Simulation summary

Calculations on an isolated sheet of Bi$_{2}$Te$_{3}$ (bilayer, 180° twist, Te on top of Bi) with r2SCAN+D3(BJ) (remark: doubtful) yield an electron affinity of 4.3 eV. Calculations on orthorhombic PdNiFe (Imm2) with r2SCAN meta-GGA yield a largest atomic moment of 3.24 μB, a magnetisation of 1.26 T, a size of the spin polarisation at Fermi level of 40 % and a lead of parallel spins over the best other order of 55 meV per magnetic atom. Calculations on rhombohedral GeSiO$_{3}$ (R$\bar{3}$) with rev-vdW-DF2 yield a calculated smallest direct gap of 3.703 eV. Calculations on rhombohedral ZrCl$_{3}$ (R$\bar{3}$c) with r2SCAN+D4, for the best-conducting or the mean polarisation yield a photon energy at which transitions between bands give an ε2 of 1 for the best-conducting or the mean polarisation of 5.00 eV and an energy of the lowest plasmon for the best-conducting or the mean polarisation of 2.39 eV. With DFT (PBE), we obtain for 2H-SiC (+3% isotropic strain within the (0001) plane) an energy relative to the unstrained cell of 31.24 meV/atom and a mean in-plane stress, positive in tension of 15.46 GPa. With r2SCAN meta-GGA, we obtain for rhombohedral Al$_{3}$Ni$_{4}$ (R$\bar{3}$) a volume of 12 Å³ per atom. Calculations on cubic Sn$_{2}$K$_{2}$O$_{3}$ (temperature: 300) with r2SCAN+rVV10 yield a lattice thermal conductivity in its best direction at 300 K by the Boltzmann equation in r2SCAN of 1.56 W/(m K), a mean lattice thermal conductivity with one isotope of each element at 300 K by the Boltzmann equation in r2SCAN of 1.56 W/(m K), a mean width of the phonons, as a share of their frequency, in r2SCAN with dispersion forces at 300 K of 3.9 %, a share of the lattice thermal conductivity that is tunnelling between modes in r2SCAN with dispersion forces at 300 K of 15 %, a share of the heat-carrying phonons' scattering that is by four-phonon collisions at 300 K by the Boltzmann equation in r2SCAN of 10 % and a free path beyond which half of the heat is carried at 300 K by the Boltzmann equation in r2SCAN of 27.3 nm. With r2SCAN meta-GGA, we obtain for tetragonal AlGaP$_{2}$ (P$\bar{4}$m2) (-1% isotropic strain within the (001) plane) an electron effective mass of 0.46 electron masses. Calculations on Th(NH2)N (P21/c) with r2SCAN+rVV10 yield a formation energy of -1.1 eV per atom. Calculations on hexagonal PtRh$_{2}$ (P6$_{3}$/mcm) with DFT (PBEsol) yield a density of 15.81 g/cm³ and a states at Fermi level of 1.59 per eV per atom. With r2SCAN meta-GGA, we obtain for orthorhombic Ti$_{2}$Sc$_{2}$B$_{5}$C (Cmcm) a magnetic moment of 0.0 μB per atom. Calculations on CaY2O4 (Fd-3m) with r2SCAN meta-GGA yield a density of 4.23 g/cm³, an energy above competing phases of 57 meV/atom and a cohesive energy of 6.73 eV/atom. Calculations on K2HgI4 (P-4m2) with HSE06 hybrid DFT yield a volume of 48 Å³ per atom. Experimentally, K2HgI4 (P31c) has a volume of 63.02 Å³/atom (diffraction). Calculations on tetragonal Zn$_{2}$Sr (P4$_{2}$/mmc) (spin polarization neglected) with r2SCAN meta-GGA yield a formation energy of -0.2 eV per atom. Calculations on monoclinic KSeO$_{2}$F (P2$_{1}$/m) with r2SCAN+rVV10 yield a highest vibration at Γ, without the longitudinal shift of 908 cm⁻¹, a strongest Raman line between 120 and 400 cm⁻¹ of 374 cm⁻¹, a scattering efficiency of the strongest Raman line between 120 and 400 cm⁻¹ of 430.6 10⁻⁹ per cm and steradian, a scattering efficiency of all the Raman lines between 120 and 400 cm⁻¹, longitudinal ones aside of 547.5 10⁻⁹ per cm and steradian and a share of the strongest Raman line between 120 and 400 cm⁻¹ in the spectrum's area of 53 %. Calculations on tetragonal NbZnAgSe$_{4}$ (P$\bar{4}$2m) with HSE06 hybrid DFT yield a calculated band gap of 0.5 eV.